{"compound": "Sc2SnSiO7", "space_group": "Cm", "method": "DFT-PBEsol", "theoretical E_gap [eV]": 3.97}
{"compound": "V3Zn3C (1 0 0) surface", "space_group": "Fd-3m", "method": "DFT-PBEsol", "workfunction [eV]": 3.67}
{"compound": "MnNiSi2", "space_group": "Cm", "method": "DFT-r2SCAN", "plasma energy ħω_p [eV]": 0.67, "rms band velocity at the Fermi level [×10⁵ m/s]": 1.52, "product of electrical resistivity ρ and carrier mean free path λ [×10⁻¹⁶ Ω m²]": 201, "minimum plasma frequency [eV]": 0.34, "largest principal value of ωp [eV]": 0.84, "resistivity scaling figure of merit ρλ for the best axis [×10⁻¹⁶ Ω m²]": 135}
{"compound": "NiMnTe4", "space_group": "P2/m", "method": "r²SCAN+rVV10", "Mn quadrupolar coupling magnitude [MHz]": 8.63, "highest nuclear quadrupole resonance frequency of manganese [MHz]": 2.36}
{"compound": "CuGaSnSe4", "space_group": "I-4", "method": "HSE06 + SOC", "S (undoped, 900 K) [uV/K]": -403}
{"compound": "Ni4RhZn5", "space_group": "P4/mmm", "method": "DFT-r2SCAN", "absorption cross section per particle volume (C_abs/V) for a small sphere immersed in water, 400 to 700 nm [μm²/μm³]": 24, "absorption cross section per particle volume (C_abs/V) for a small sphere immersed in water, 700 to 1350 nm [μm²/μm³]": 5.3}
{"compound": "LuVPO", "space_group": "Pmma", "system": "on the lattice of LuVAsO", "method": "DFT-HSE06", "theoretical E_gap [eV]": 1.30}
{"compound": "C6H10Br4FeN2", "space_group": "P21/m", "method": "r²SCAN+rVV10", "electron effective mass me* along the b direction [mₑ]": 4.0, "electron mass parallel to the a-axis [mₑ]": 14}
{"compound": "Na3NpS4", "space_group": "P2/c", "method": "DFT-r2SCAN", "net magnetic moment μ [Bohr magnetons per atom]": 0.00}
{"compound": "VRhIr", "space_group": "Cmcm", "method": "DFT-r2SCAN", "DOS at EF with SOC [per eV per atom]": 0.73, "E_coh with spin-orbit coupling [eV atom⁻¹]": 5.88}
{"compound": "AuSiAs", "space_group": "R3m", "system": "-1.5% uniaxial strain along [11-20]", "method": "r²SCAN+SOC", "volume per atom [Å³/atom]": 22.3}
{"compound": "θ-CuAl2", "space_group": "I4/mcm", "method": "revPBE", "orientation-averaged shear modulus G [GPa]": 37.0, "tensile modulus (isotropic) [GPa]": 98.4, "polycrystalline Poisson's ratio ν": 0.329, "C11 [GPa]": 164, "C12 [GPa]": 70.3, "C13 [GPa]": 57.1, "measured": "shear modulus 41.4 GPa (4.2 K, ultrasonic pulse-echo), Young's modulus 105 GPa (body-centred tetragonal), Poisson's ratio 0.34"}